Calculated properties

PBEsol+DMFT predicts that NiAgRuCu₂Al₅ (Cm) has a Sommerfeld parameter γ of 9.44 mJ/(mol K²).
PET-MAD, harmonic, at constant volume, on a structure that the potential relaxed and DFT didn't predicts that ScIn4N5 (P3m1) has a constant-volume heat capacity C_V at 298 K (MLIP, harmonic approximation) of 193 J/(mol K).
r²SCAN predicts that HoZn (Pm-3m) has an energy above the hull (EAH) of 0.0 meV/atom, a DOS at the Fermi level of 0.99 per eV per atom, a bare Sommerfeld coefficient of 4.66 mJ/(mol K²) and a D_calc of 8.72 g/cm^3.
r²SCAN predicts that CaZn₂Ti₂O₇ (Imm2) has a vib. entropy (50 K) of 14 J/(mol K), a vib. entropy (100 K) of 56 J/(mol K), a vib. entropy (200 K) of 151 J/(mol K), a vib. entropy (298 K) of 234 J/(mol K), a vib. entropy (600 K) of 414 J/(mol K) and a vib. entropy (1000 K) of 560 J/(mol K).
r2SCAN+rVV10, quasi-harmonic to first order, at constant pressure, with the electrons' part, if any gives ordered Sn₀.₇₅Ge₀.₂₅Te (R3m) a C_p(300 K) from r2SCAN of 49.8 J/(mol K).
r²SCAN gives Sc₃Ni₇Zn₂ (R3̄m) an energy above the hull (EAH) of 18 meV/atom, an E_coh of 4.39 eV/atom, a DOS at the Fermi level of 0.52 per eV per atom, a bare Sommerfeld coefficient of 14.6 mJ/(mol K²) and a D_calc of 6.98 g/cm^3.
r2SCAN+U+rVV10 gives Mn2PdO6 (P-31m) an isochoric molar heat capacity at 50 K of 13.5 J/(mol K), an isochoric molar heat capacity at 100 K of 40.5 J/(mol K), an isochoric molar heat capacity at 200 K of 108.9 J/(mol K), an isochoric molar heat capacity at 298 K of 154.8 J/(mol K), an isochoric molar heat capacity at 600 K of 203.4 J/(mol K) and an isochoric molar heat capacity at 1000 K of 216.0 J/(mol K).
PET-MAD, harmonic, at constant volume, on a structure that the potential relaxed and DFT didn't predicts that BaPdAl₂O₅ (Cmcm) has a constant-volume heat capacity C_V at 298 K (MLIP, harmonic approximation) of 162.9 J/(mol K).
r²SCAN gives Sr₃Au₂Zn₄ (C2/m) an energy above the hull (EAH) of 16 meV/atom, an E_coh of 2.50 eV/atom, a DOS at the Fermi level of 0.60 per eV per atom, a bare Sommerfeld coefficient of 12.78 mJ/(mol K²), a D_calc of 6.77 g/cm^3 and an E_form (SOC) of -0.501 eV/atom.
r²SCAN gives Y₂Au₅Zn₃ (Cmc2₁) an energy above the hull (EAH) of 40 meV/atom, an E_coh of 3.58 eV/atom, a DOS at the Fermi level of 0.42 per eV per atom, a bare Sommerfeld coefficient of 10.0 mJ/(mol K²), a D_calc of 11.87 g/cm^3 and an E_form (SOC) of -0.616 eV/atom.
r2SCAN with the coupling to phonons predicts that C40 NbSi₂ (P6₂22) has an electronic specific heat coefficient γ calculated with r2SCAN of 3.14 mJ/(mol K²). Measurements on it find a Sommerfeld coefficient of 3.45 mJ/(mol K²) (low-temperature specific heat).
r²SCAN predicts that PdPt4S8 (R-3m) has an isochoric molar heat capacity at 50 K of 72 J/(mol K), an isochoric molar heat capacity at 100 K of 159 J/(mol K), an isochoric molar heat capacity at 200 K of 257 J/(mol K), an isochoric molar heat capacity at 298 K of 290 J/(mol K), an isochoric molar heat capacity at 600 K of 315 J/(mol K) and an isochoric molar heat capacity at 1000 K of 321 J/(mol K).
r²SCAN gives Sc2ZrZn2 (Cmcm) an energy above the hull (EAH) of 53 meV/atom, an E_coh of 3.61 eV/atom, a DOS at the Fermi level of 0.87 per eV per atom, a bare Sommerfeld coefficient of 10.25 mJ/(mol K²) and a D_calc of 5.31 g/cm^3.
r²SCAN predicts that BaAg₅Ga₂ (Immm) has an energy above the hull (EAH) of 77 meV/atom, an E_coh of 2.90 eV/atom, a DOS at the Fermi level of 0.43 per eV per atom, a bare Sommerfeld coefficient of 8.08 mJ/(mol K²) and a D_calc of 7.90 g/cm^3.
r2SCAN with the coupling to phonons gives anti-CdI2-type Ag₂F a γ (r2SCAN, with SOC correction if any) of 1.02 mJ/(mol K²). In the lab, it shows a Sommerfeld coefficient of 0.621 mJ/(mol K²).
PBEsol+DMFT gives FeHf₂Ga₂ (P4/mbm) a Sommerfeld parameter γ of 27.960 mJ/(mol K²).
r²SCAN predicts that TmAl₃ (Pm3̄m) has an energy above the hull (EAH) of 0.0 meV/atom, a DOS at the Fermi level of 0.28 per eV per atom, a bare Sommerfeld coefficient of 2.64 mJ/(mol K²) and a D_calc of 5.62 g/cm^3. Measurements on it find a density of 5.598 g/cm³ (X-ray density).
r²SCAN predicts that Ca₂Rh₃CuAs₄ (P4̄m2) has an energy above the hull (EAH) of 106 meV/atom, an E_coh of 4.32 eV/atom, a DOS at the Fermi level of 0.55 per eV per atom, a bare Sommerfeld coefficient of 13.0 mJ/(mol K²) and a D_calc of 6.93 g/cm^3.
r2SCAN, quasi-harmonic to first order, at constant pressure, with the electrons' part, if any predicts that rock-salt LaP (Fm-3m) has a C_p(300 K) from r2SCAN of 47.8 J/(mol K). When LaP (Fm-3m) is measured, the heat capacity is 44.36 J/(mol K) (single crystal, 300 K, relaxation calorimetry).
r²SCAN gives MgZrAu (P6₃/mmc) an energy above the hull (EAH) of 0.0 meV/atom, an E_coh of 4.12 eV/atom, a DOS at the Fermi level of 0.58 per eV per atom, a bare Sommerfeld coefficient of 4.11 mJ/(mol K²), a D_calc of 8.77 g/cm^3 and an E_form (SOC) of -0.547 eV/atom.
PBEsol+DMFT gives Sc2Ru3Sn (Cmmm) a Sommerfeld parameter γ of 10.062 mJ/(mol K²).
r2SCAN+DMFT at 600 K with a fixed double counting predicts that Ti₅GeSi₂ (I4/mcm) has a DMFT magnetic-ion character of the band-edge states (lesser of the two edge values, 0 if there is no gap or a broad band defines it) of 0.00 % and an electronic heat capacity coefficient by DMFT of 22.56 mJ/(mol K²).
r2SCAN+U predicts that orthorhombic LaTiO₃ (Pnma) has an isochoric molar heat capacity at 50 K of 16.0 J/(mol K), an isochoric molar heat capacity at 100 K of 43.5 J/(mol K), an isochoric molar heat capacity at 200 K of 83.0 J/(mol K), an isochoric molar heat capacity at 298 K of 101.5 J/(mol K), an isochoric molar heat capacity at 600 K of 118.0 J/(mol K) and an isochoric molar heat capacity at 1000 K of 122.0 J/(mol K).
PBEsol+DMFT gives HfTi₂WN₄ (Pmm2) a Sommerfeld parameter γ of 8.360 mJ/(mol K²).